First-principles data

## cubic HoNiSb [F-43m, No. 216]
HSE06 results
E_form: -1.08 eV/atom

## crystalline Ti3VN4 on amorphous ZrO2
r2SCAN with HSE06 band edges results
remark: a learned potential made the glass; doubtful
barrier height Φ_Bp: 4.136 eV

## monoclinic RbRhPuS3 [P21/m, No. 11]
r2SCAN+rVV10 results
net spin moment: 0.00 μB per atom

## LaScSi [I4/mmm], (101) surface, ending in half a plane of Sc over La
r²SCAN results
surface energy per unit area: 1.28 J m⁻²

## tetragonal ordered Ga0.25Al0.75N [I-42m, No. 121]
DD-RSH-CAM results
calculated widest gap in the density of states around E_F: 5.523 eV
calculated gap between the highest occupied and lowest unoccupied levels: 5.523 eV
observed: Ga0.25Al0.75N (alloy, wurtzite, P63mc): band gap = 5.25 eV (film, 300 K, deep-UV photoluminescence)

## trigonal (NH4)2SnF6 [P-3m1, No. 164]
r2SCAN+rVV10 results
remark: has imaginary modes; without LO-TO splitting
maximum zone-center phonon frequency (no LO-TO splitting): 3463 1/cm

## orthorhombic RbKP3 [Fmmm, No. 69]
r²SCAN results
calculated smallest valence-to-conduction band separation at the same k-point: 0.95 eV

## Rb4ScNp3Te8 [R-3m]
r2SCAN+rVV10 results
Sc-site V_zz: -0.149 ×10²¹ V/m²
EFG asymmetry parameter η at the Sc site: 0.00
modulus of the scandium nuclear quadrupole coupling e²Qq/h: 0.792 MHz
highest Sc NQR frequency: 0.170 MHz